First-principles data

1. tetragonal V6FeCo (P4/mmm): r2SCAN E_above_hull 55 meV per atom, cohesive energy 4.75 eV/atom, total DOS at the Fermi energy 0.53 per eV per atom, unrenormalized Sommerfeld coefficient γ_0 9.92 mJ/(mol K²), crystallographic density D_x 7.02 g/cc
2. RhIr2Ga4 (I4/mmm): r2SCAN E_above_hull 103 meV per atom, cohesive energy 4.90 eV/atom, total DOS at the Fermi energy 0.39 per eV per atom, unrenormalized Sommerfeld coefficient γ_0 6.37 mJ/(mol K²), crystallographic density D_x 11.98 g/cc, spin-orbit-corrected formation energy per atom -0.447 eV/atom
3. monoclinic SrSiN2 (P21/c): r2SCAN S_vib(50 K) 6.0 J/(mol K), S_vib(100 K) 20.8 J/(mol K), S_vib(200 K) 49.2 J/(mol K), S_vib(298 K) 73.6 J/(mol K), S_vib(600 K) 128.8 J/(mol K), S_vib(1000 K) 176.0 J/(mol K)
4. tetragonal In5P2As2Sb (I-4m2): r2SCAN lowest q = 0 optical phonon frequency ν_opt (minus sign if imaginary) 37.73 cm-1, coefficient of linear expansion at room temperature averaged over the three principal axes 4.465 ×10⁻⁶ K⁻¹, mode-averaged Grüneisen parameter at room temperature 0.575, heat capacity C_p at room temperature 234.7 J/(mol K), entropy at 298.15 K 376.1 J/(mol K)
5. monoclinic SbB3O6 (C2): r2SCAN lowest q = 0 optical phonon frequency ν_opt (minus sign if imaginary) 139.9 cm-1, coefficient of linear expansion at room temperature averaged over the three principal axes 9.460 ×10⁻⁶ K⁻¹, mode-averaged Grüneisen parameter at room temperature 0.547, heat capacity C_p at room temperature 140.8 J/(mol K), entropy at 298.15 K 137.3 J/(mol K)
6. Ca3Pd2Sb3 (Cmcm): r2SCAN E_above_hull 15 meV per atom, cohesive energy 3.78 eV/atom, total DOS at the Fermi energy 0.26 per eV per atom, unrenormalized Sommerfeld coefficient γ_0 4.88 mJ/(mol K²), crystallographic density D_x 5.91 g/cc, spin-orbit-corrected formation energy per atom -1.017 eV/atom
7. Sc2YN3 (P-3m1): PET-OMAD-S (machine-learned potential) entropy at 298.15 K 102.42 J/(mol K)
8. trigonal K3Ag2NiF9 (P-3m1): r2SCAN+U E_above_hull 15 meV per atom, total DOS at the Fermi energy 0.11 per eV per atom, unrenormalized Sommerfeld coefficient γ_0 3.9 mJ/(mol K²), crystallographic density D_x 4.16 g/cc
9. monoclinic Hf3Ti2Al4 (C2/m): r2SCAN E_above_hull 114 meV per atom, cohesive energy 5.10 eV/atom, total DOS at the Fermi energy 0.61 per eV per atom, unrenormalized Sommerfeld coefficient γ_0 12.87 mJ/(mol K²), crystallographic density D_x 7.50 g/cc, spin-orbit-corrected formation energy per atom -0.347 eV/atom
10. hexagonal Sc6RhTe2 (P-62m): r2SCAN E_above_hull 0.0 meV per atom, cohesive energy 4.66 eV/atom, total DOS at the Fermi energy 0.91 per eV per atom, unrenormalized Sommerfeld coefficient γ_0 19.35 mJ/(mol K²), crystallographic density D_x 5.26 g/cc, spin-orbit-corrected formation energy per atom -0.862 eV/atom
11. rhombohedral Ti6VFe5N2 (R-3m), double counting: fixed, bands: pbesol, kelvin: 600: PBEsol+DMFT at 600 K with a fixed double counting relative DMFT spectral weight of the magnetic ions at the poorer gap edge (taken as 0 for no gap or a gap set by a wide band) 0.00 %, electronic heat capacity coefficient by DMFT 83 mJ/(mol K²)
12. tetragonal Y2Cu4InGa3 (P-4m2): r2SCAN E_above_hull 24 meV per atom, cohesive energy 3.92 eV/atom, total DOS at the Fermi energy 0.42 per eV per atom, unrenormalized Sommerfeld coefficient γ_0 9.9 mJ/(mol K²), crystallographic density D_x 7.14 g/cc
13. tetragonal CaMgFeGa2 (P4/mmm): PBEsol+DMFT (remark: not the ground state) Sommerfeld parameter γ 6.835 mJ/(mol K²)
14. tetragonal KMgP (P4/nmm): r2SCAN C_V at 50 K 17.4 J/(mol K), C_V at 100 K 42.0 J/(mol K), C_V at 200 K 62.7 J/(mol K), C_V at 298 K 68.7 J/(mol K), C_V at 600 K 73.2 J/(mol K), C_V at 1000 K 74.4 J/(mol K)
15. a-HfO2–Al2O3–La2O3 (54 mol% HfO2, 24.1 mol% Al2O3, 21.9 mol% La2O3): r2SCAN+rVV10 (remark: a learned potential made the glass) S_vib(300 K) 2.43 k_B per atom, zero point energy E_ZP 69.1 meV per atom
16. orthorhombic Mg5Ag6Au (Immm): r2SCAN E_above_hull 56 meV per atom, cohesive energy 2.64 eV/atom, total DOS at the Fermi energy 0.28 per eV per atom, unrenormalized Sommerfeld coefficient γ_0 7.9 mJ/(mol K²), crystallographic density D_x 7.54 g/cc, spin-orbit-corrected formation energy per atom -0.205 eV/atom
17. monoclinic Fe2CoMn3 (P2/m): PBEsol+DMFT Sommerfeld parameter γ 39.396 mJ/(mol K²)
18. Cu3Al with 9/18 substitution of Cu atoms by Ag and 2/6 substitution of Al atoms by Sn: r2SCAN (remark: it fails the test of stability) volume change on formation from the elements -3.90 %, formation enthalpy ΔH_f -0.0430 eV/atom, energy above competing phases 0.086 eV/atom
19. tetragonal BaNbAs (P4/nmm): r2SCAN+rVV10 E_above_hull 107 meV per atom, cohesive energy 4.90 eV/atom, total DOS at the Fermi energy 0.27 per eV per atom, unrenormalized Sommerfeld coefficient γ_0 1.92 mJ/(mol K²), crystallographic density D_x 5.61 g/cc
20. rhombohedral silver thiogallate (AgGaS2) (R-3m): r2SCAN, harmonic, at constant volume constant-volume heat capacity at 298 K (r2SCAN, harmonic approximation) 93.6 J/(mol K); vs measured: AgGaS2 (I-42d): heat capacity 97.6 J/(mol K) (292 K)
21. hexagonal Sc3Zr3MnSb2 (P-62m): PBEsol+DMFT Sommerfeld parameter γ 41.382 mJ/(mol K²)
22. orthorhombic CaCu3Al5 (Cmcm): r2SCAN E_above_hull 75 meV per atom, cohesive energy 3.78 eV/atom, total DOS at the Fermi energy 0.30 per eV per atom, unrenormalized Sommerfeld coefficient γ_0 6.39 mJ/(mol K²), crystallographic density D_x 3.93 g/cc
23. rhombohedral Ba3La3YSe8 (R-3m): r2SCAN+rVV10 E_above_hull 48 meV per atom, cohesive energy 5.32 eV/atom, total DOS at the Fermi energy 0.33 per eV per atom, unrenormalized Sommerfeld coefficient γ_0 11.6 mJ/(mol K²), crystallographic density D_x 5.23 g/cc
24. K2Sn(OH)6 (R-3): r2SCAN S_vib(50 K) 21 J/(mol K), S_vib(100 K) 72 J/(mol K), S_vib(200 K) 168 J/(mol K), S_vib(298 K) 246 J/(mol K), S_vib(600 K) 424 J/(mol K), S_vib(1000 K) 578 J/(mol K)
25. a-HfO2-La2O3 (molar ratio 95.8:4.2): r2SCAN+rVV10 (remark: a learned potential made the glass) S_vib(300 K) 2.49 k_B per atom, zero point energy E_ZP 66.4 meV per atom
26. monoclinic Ca4PdIn (C2/c): r2SCAN E_above_hull 56 meV per atom, cohesive energy 2.94 eV/atom, total DOS at the Fermi energy 0.64 per eV per atom, unrenormalized Sommerfeld coefficient γ_0 9.00 mJ/(mol K²), crystallographic density D_x 3.46 g/cc
27. monoclinic YHf5N6 (C2/m): r2SCAN, harmonic, at constant volume constant-volume heat capacity at 298 K (r2SCAN, harmonic approximation) 240 J/(mol K)
28. Ag6ZnAl5 (C2/m): r2SCAN E_above_hull 38 meV per atom, cohesive energy 3.06 eV/atom, total DOS at the Fermi energy 0.23 per eV per atom, unrenormalized Sommerfeld coefficient γ_0 6.5 mJ/(mol K²), crystallographic density D_x 7.27 g/cc
29. hexagonal LaRhSb (P63/mmc): r2SCAN+rVV10 E_above_hull 42 meV per atom, cohesive energy 5.35 eV/atom, total DOS at the Fermi energy 1.13 per eV per atom, unrenormalized Sommerfeld coefficient γ_0 7.98 mJ/(mol K²), crystallographic density D_x 8.12 g/cc, spin-orbit-corrected formation energy per atom -1.062 eV/atom; vs measured: LaRhSb (Pnma): Sommerfeld coefficient 7.71 mJ/(mol K²)
30. A15 Nb3Os (Pm-3n): PBEsol lowest q = 0 optical phonon frequency ν_opt (minus sign if imaginary) 127.7 cm-1, coefficient of linear expansion at room temperature averaged over the three principal axes 5.355 ×10⁻⁶ K⁻¹, mode-averaged Grüneisen parameter at room temperature 1.648, heat capacity C_p at room temperature 96.60 J/(mol K), entropy at 298.15 K 128.44 J/(mol K)
31. a-ZrO2–Bi2O3 (75 mol% ZrO2, 25 mol% Bi2O3): r2SCAN+rVV10 (remark: a learned potential made the glass) S_vib(300 K) 2.72 k_B per atom, zero point energy E_ZP 60.5 meV per atom
32. xenotime yttrium orthophosphate (YPO4): r2SCAN C_V at 50 K 10.2 J/(mol K), C_V at 100 K 37.8 J/(mol K), C_V at 200 K 76.2 J/(mol K), C_V at 298 K 98.4 J/(mol K), C_V at 600 K 129.6 J/(mol K), C_V at 1000 K 141.6 J/(mol K); vs measured: heat capacity 99.24 J/(mol K) (298.15 K, experimental value quoted from Gavrichev et al. 2010)